Simulation summary

## CuRhZr4 (space group I422)
DFT-r2SCAN results
bulk modulus K: 126 GPa

## LuGaB2O6 (space group R-3)
DFT-HSE06 results
calculated direct band gap: 7.07 eV

## Ba3ThSe7 (space group Imm2)
r2SCAN+rVV10 results
cell volume per atom: 31.5 Å^3/atom

## SrCo(PO4)2 (space group P-1)
r2SCAN+U results
Néel temperature T_N: 4.8 K
magnetic transition temperature from mean-field theory (MFT): 34 K
θ_CW: -34 K
magnon bandwidth W: 4.5 meV
spin-wave velocity along the fastest direction: 2.5 km s⁻¹

## Sn3Pd12Ge (space group P4/mmm)
DFT-r2SCAN results
nearest-neighbour Pd–Ge distance: 2.74 Å
shortest Pd–Pd distance: 2.74 Å
nearest-neighbour Pd–Sn distance: 2.81 Å

## α-triphosphorus pentanitride (space group C2/c), N interstitial (N_i), in equilibrium with the host's decomposition products
r2SCAN with HSE06 band edges results
remark: further charges may be stable
formation energy with the Fermi level at midgap: 4.34 eV

## CdAgRb2Cl5 (space group Cmc21)
r2SCAN+rVV10 results
cell volume per atom: 27.4 Å^3/atom

## Zn5Hf (space group F-43m)
DFT-r2SCAN results
cell volume per atom: 15.5 Å^3/atom

## Sn4PdIr3Sr2 (space group P-4m2)
DFT-r2SCAN results
density of states at the Fermi level with spin-orbit coupling: 0.67 per eV per atom

## TaON (space group Pmn21)
DFT-r2SCAN results
cell volume per atom: 11.8 Å^3/atom
measured: TaON (P21/c): volume = 10.66 Å³/atom (diffraction)

## Ba2SrCaO4 (space group P2/m)
DFT-r2SCAN results
r.m.s. amplitude of vibration of calcium parallel to the a axis at 298 K: 0.099 Å
rms vibrational amplitude of Ca in the b direction at 298 K: 0.110 Å
r.m.s. amplitude of thermal vibration of Ca along the c-axis at T = 298 K: 0.090 Å
r.m.s. amplitude of vibration of oxygen parallel to the a axis at 298 K: 0.104 Å
rms vibrational amplitude of O in the b direction at 298 K: 0.105 Å
r.m.s. amplitude of thermal vibration of O along the c-axis at T = 298 K: 0.104 Å

## Al5O3N3 (space group Pmm2), (100) facet
DFT-r2SCAN results
remark: may be polar
surface energy σ: 2.23 J m-2

## SnMnCs2S4 (space group Fddd)
r2SCAN+rVV10 results
splitting between the top valence band and the next same-spin band: 0.00 eV

## PdY2RaO5 (space group P4/mbm)
r2SCAN + spin-orbit coupling results
spin-orbit-induced spin splitting in the valence band: 0.00 meV
valence-band linear Rashba/Dresselhaus spin-splitting coefficient: 0.00 eV Å
magnitude of the conduction-band spin splitting: 0.00 meV
k-linear conduction-band spin-splitting coefficient: 0.00 eV Å

## Er(OH)Se (space group P21/c)
r2SCAN+rVV10 results
E_f: -2.22 eV per atom

## SnGaAgSe4 (space group I-4), at T = 300 K
r2SCAN+rVV10 results
ω at 50% κ_ph accumulation: 24 cm⁻¹
ω at 90% κ_ph accumulation: 54 cm⁻¹

## hexagonal MoS2 (0001)/tetragonal CuInS2 (101) interface
r2SCAN+rVV10 with HSE06 band edges results
valence band offset (MoS2 relative to CuInS2): 0.00 eV
conduction band offset (MoS2 relative to CuInS2): 0.26 eV

## FeLaGeN (space group P4/nmm)
DFT-r2SCAN results
total magnetic moment per atom: 0.55 Bohr magnetons per atom

## Ta3.75Cr1.25Si3 (space group I4/mcm), substitutionally disordered alloy
DFT-r2SCAN results
E_mix: 43.7 meV per atom
interaction parameter Ω: 0.373 eV per shared site
mass per unit volume: 11.35 g/cc
relative volume deviation from Vegard's law: 2.1 %

## RhLiSe2 (space group P-3m1)
PET-OMat-S (machine-learned potential) results
wavenumber of the lowest-lying optical phonon at the Brillouin zone centre (negative if imaginary): 171.6 cm⁻¹
directionally averaged lattice thermal conductivity κ_L at 300 K: 6.807 W/mK
basal-plane (⊥ c) lattice thermal conductivity at T = 300 K: 9.487 W/mK
c-axis κ_lat at 300 K: 1.448 W/mK
isotopically pure lattice thermal conductivity κ_pure at 300 K, averaged over x, y and z: 7.013 W/mK

## GaInSb2 (space group P-4m2)
DFT-PBEsol results
cell volume per atom: 31.5 Å^3/atom

## Ni14CuZn (space group Amm2)
DFT-r2SCAN results
spontaneous magnetization: 0.62 T
spin polarisation at the Fermi level: -68 %

## IrCaCl6 (space group C2/m)
r2SCAN+rVV10 results
hole mass along an axis tilted 16° from [101]: 14 m_e
m*_h,b: 16 m_e
hole mass along an axis tilted 8° from [10−1]: 25 m_e

## CsScSe4 (space group P4/nbm)
r2SCAN+rVV10 results
calculated direct band gap: 0.97 eV

## stannite CdCu2SiTe4 (space group I-42m), substitutional Cr impurity at the Cu site (CrCu), 1 out of 8
evGW@r2SCAN results
calculated width of the largest electronic gap close to E_F: 0.372 eV
calculated HOMO-LUMO gap: 0.372 eV

## spinel magnesium cobaltite
r2SCAN + spin-orbit coupling results
spin-orbit-induced spin splitting in the valence band: 0.00 meV
valence-band linear Rashba/Dresselhaus spin-splitting coefficient: 0.00 eV Å
magnitude of the conduction-band spin splitting: 0.00 meV
k-linear conduction-band spin-splitting coefficient: 0.00 eV Å

## Ir2RhAl3 (space group Cmmm), +1% biaxial strain in the (001) plane
DFT-r2SCAN results
wavenumber of the lowest-lying optical phonon at the Brillouin zone centre (negative if imaginary): 110.1 cm⁻¹

## Au2AgPtLa4 (space group R-3m)
DFT-r2SCAN results
La 5d orbital occupancy per atom: 2.2
centre of gravity of the occupied La 5d states with respect to the Fermi energy: -2.30 eV
La 4f orbital occupancy per atom: 0.2
centre of gravity of the occupied La 4f states with respect to the Fermi energy: -2.09 eV
Pt 5d orbital occupancy per atom: 8.9
centre of gravity of the occupied Pt 5d states with respect to the Fermi energy: -3.38 eV

## rhombohedral barium cyanamide, mobile electrons
r2SCAN + spin-orbit coupling results
maximum S²σ/τ at 300 K: 3.8 ×10¹⁰ W/(m K² s)
maximum S²σ/τ at 600 K: 9.7 ×10¹⁰ W/(m K² s)
maximum S²σ/τ at 900 K: 15 ×10¹⁰ W/(m K² s)

## Nb3Te0.75Sb0.25 (space group Pm-3n), substitutionally disordered alloy
DFT-r2SCAN results
E_mix: -6.3 meV per atom
interaction parameter Ω: -0.134 eV per shared site
mass per unit volume: 9.19 g/cc
relative volume deviation from Vegard's law: -0.2 %

## C12H12BiI3N2 (space group P-1)
DFT-HSE06 results
calculated energy band gap: 3.30 eV

## TlBeMnTe3 (space group Cmcm)
r2SCAN+rVV10 results
DOS at the Fermi level: 0.35 per eV per atom